{"compound": "MnFe", "space_group": "Cmmm, orthorhombic", "system": "-1.2% biaxial strain in the (010) plane", "method": "PBEsol", "remark": "doubtful", "total magnetic moment per atom [μ_B/atom]": 0.00}
{"compound": "RuRhZnSn", "space_group": "F-43m", "method": "MACE-MPA-0 (machine-learned potential)", "bulk modulus B [GPa]": 173}
{"compound": "C40H28MnN2O6", "space_group": "P-1", "method": "HSE06", "calculated Eg [eV]": 2.05}
{"compound": "MgTa₂O₆ (magnesium tantalate)", "space_group": "Pmn2₁, orthorhombic", "measured": "MgTa2O6 (P42/mnm): refractive index 2.07 (in the basal plane, direct focusing in a polarizing microscope), refractive index 2.18 (along c, direct focusing in a polarizing microscope)", "method": "r2SCAN shifted to the HSE06 gap", "refractive index along the a axis at 589 nm": 2.17, "refractive index along the b axis at 589 nm": 2.19, "RI at 589 nm (along c)": 2.11}
{"compound": "Sr₃CaSb₂S", "space_group": "Immm, orthorhombic", "method": "r2SCAN+rVV10", "K/G": 1.60, "vl [km s⁻¹]": 4.27, "S-wave velocity VS [km s⁻¹]": 2.50, "Debye velocity [km s⁻¹]": 2.77, "Debye temp. [K]": 253, "minimum phonon thermal conductivity [W/mK]": 0.49}
{"compound": "monolayer GeS on Pd(110)", "method": "r2SCAN+rVV10 with HSE06 band edges", "remark": "the sheet didn't stay whole; this method failed a lab check: a barrier's change between two contacts, against spectra", "barrier height ΦBn [eV]": 1.35, "barrier height ΦBp [eV]": 1.05}
{"compound": "La₂ZnAl₂", "space_group": "C2/m, monoclinic", "method": "r²SCAN", "bulk modulus B [GPa]": 53}
{"compound": "Nb₂WReS₈", "space_group": "Pmm2, orthorhombic", "system": "Pmm2 order with 0% unlike pairs", "method": "r2SCAN+rVV10", "density of states within about 0.4 eV of the Fermi energy [states/eV per atom]": 0.447}
{"compound": "CuMgCl₃", "space_group": "P2₁/m, monoclinic", "method": "r2SCAN+rVV10", "hole effective mass along b [m_e]": 1.6, "a-axis hole effective mass [m_e]": 3.8}
{"compound": "Sc₃Rh₂Si₃", "space_group": "Cmcm, orthorhombic", "method": "r²SCAN", "unscreened Drude plasma frequency ħω_p [eV]": 2.37, "minimum unscreened ħω_p over polarizations [eV]": 1.84, "position of the lowest plasmon resonance [eV]": 17.52, "solar-weighted absorptance of an optically thick sample [%]": 49, "daylight transmission at 10 nm thickness [%]": 30, "width of the hyperbolic region [eV]": 0.00}
{"compound": "Ba2AlNbO6", "space_group": "Fm-3m", "system": "Mn on Nb's site", "method": "r2SCAN with HSE06 band edges", "FWHM at 300 K of the luminescence from hole capture by a centre of charge -2 [eV]": 0.67}
{"compound": "CaCu5-type LaNi5", "space_group": "P6/mmm", "measured": "C33 230 GPa (hexagonal), C44 59.9 GPa (hexagonal)", "method": "rev-vdW-DF2", "elastic stiffness coefficient c33 [GPa]": 270, "elastic stiffness coefficient c44 [GPa]": 64.2, "elastic stiffness coefficient c66 [GPa]": 49.2}
{"compound": "Ba2Bi2O7", "space_group": "Imma", "method": "r²SCAN", "electron Fröhlich parameter αe": 1.40, "electron polaron binding energy Ep [meV]": 67, "polaron-renormalized electron effective mass [m_e]": 0.43, "effective longitudinal optical phonon frequency [meV]": 47}
{"compound": "C₃H₁₂AlN", "space_group": "R3m, rhombohedral", "system": "on the lattice of C3H12GaN", "method": "HSE06+D3", "calculated Eg [eV]": 6.65}
{"compound": "H-type lanthanum disilicate", "system": "v_La migration, ion charge: 3, path: the easiest", "method": "HSE06 on a learned potential's paths", "activation barrier for hopping [eV]": 2.76}
{"compound": "Li₂NpSnCl₈", "space_group": "P1̄, triclinic", "method": "r2SCAN+rVV10", "VB effective density of states at 300 K [cm^-3]": 3.7e+19, "energy offset ΔE to the next same-spin valence band [eV]": 0.55, "energy distance to the opposite-spin VBM [eV]": 0.20}
{"compound": "Mg3Ga2Sn2", "space_group": "C2/m", "method": "r²SCAN", "unscreened Drude plasma frequency ħω_p [eV]": 4.76, "minimum unscreened ħω_p over polarizations [eV]": 3.83, "position of the lowest plasmon resonance [eV]": 13.07, "solar-weighted absorptance of an optically thick sample [%]": 41, "daylight transmission at 10 nm thickness [%]": 13, "width of the hyperbolic region [eV]": 0.00}
{"compound": "Fe4NiRh", "space_group": "C2/m", "method": "r²SCAN", "calculated Eg [eV]": 0.00}
{"compound": "Nb₂CrCo₃", "space_group": "R3̄m, rhombohedral", "method": "r²SCAN", "C11 [GPa]": 299, "C12 [GPa]": 149, "C13 [GPa]": 106, "C33 [GPa]": 304, "C44 [GPa]": 78.2, "C14 [GPa]": 14.7}
{"compound": "Ca2Cu2In", "space_group": "C2/c", "method": "r²SCAN", "magnitude of CQ(Cu) [MHz]": 29.4, "highest Cu NQR frequency [MHz]": 14.7, "principal EFG component Vzz at the In site [×10²¹ V/m²]": 2.19, "indium electric field gradient (EFG) asymmetry parameter": 0.68, "magnitude of CQ(In) [MHz]": 41.0, "highest In NQR frequency [MHz]": 6.57}
{"compound": "Fe₂Pd₈In", "space_group": "C2/m, monoclinic", "method": "r²SCAN", "modulus of rigidity [GPa]": 53.3, "Young's modulus (Y) [GPa]": 145, "Poisson's coefficient ν": 0.36, "density [g cm⁻³]": 10.9, "bulk modulus [GPa]": 169, "universal elastic anisotropy index": 1.0}
{"compound": "BaCd₁₁", "space_group": "I4₁/amd, tetragonal", "method": "r²SCAN", "5d-projected local density of states at the Fermi level per eV per barium atom": 0.52, "4d-projected local density of states at the Fermi level per eV per cadmium atom": 0.003}
{"compound": "CoRuO₄", "space_group": "Pnc2, orthorhombic", "method": "r2SCAN+U", "maximum local spin magnetic moment μ_spin within a sphere [μB]": 2.39, "mean spin-splitting energy over the uppermost 1 eV of the occupied bands [eV]": 0.070, "mean spin-splitting energy over the first 1 eV of the unoccupied bands [eV]": 0.047, "maximum current spin polarization [%]": 18, "energy difference E_non-AM − EAM between the most stable non-altermagnetic and altermagnetic orders [meV per magnetic atom]": 11}
{"compound": "PtSi₃P₂", "space_group": "P1, triclinic", "method": "r²SCAN", "E_hull [meV/atom]": 0.0, "cohesive energy (E_coh) [eV atom⁻¹]": 4.87, "density [g cm⁻³]": 5.51, "formation energy E_f calculated with spin–orbit coupling (SOC) [eV atom⁻¹]": -0.456}